GGA-PBE run on B2 VMn (remark: without LO-TO splitting) finished: top zone-centre optical mode = 251 1/cm
r²SCAN+D4 run on As2SO6 (space group P21212) (remark: without LO-TO splitting) finished: top zone-centre optical mode = 1304 1/cm
GGA-PBE run on tetragonal ordered PtGe0.5Si0.5 (space group P4/mmm, No. 123) (remark: without LO-TO splitting) finished: top zone-centre optical mode = 310 1/cm
GGA-PBE run on B2 CsBr (remark: without LO-TO splitting) finished: top zone-centre optical mode = 55 1/cm [measured: highest zone-centre phonon 76.39 cm⁻¹ (measured phonon dispersion)]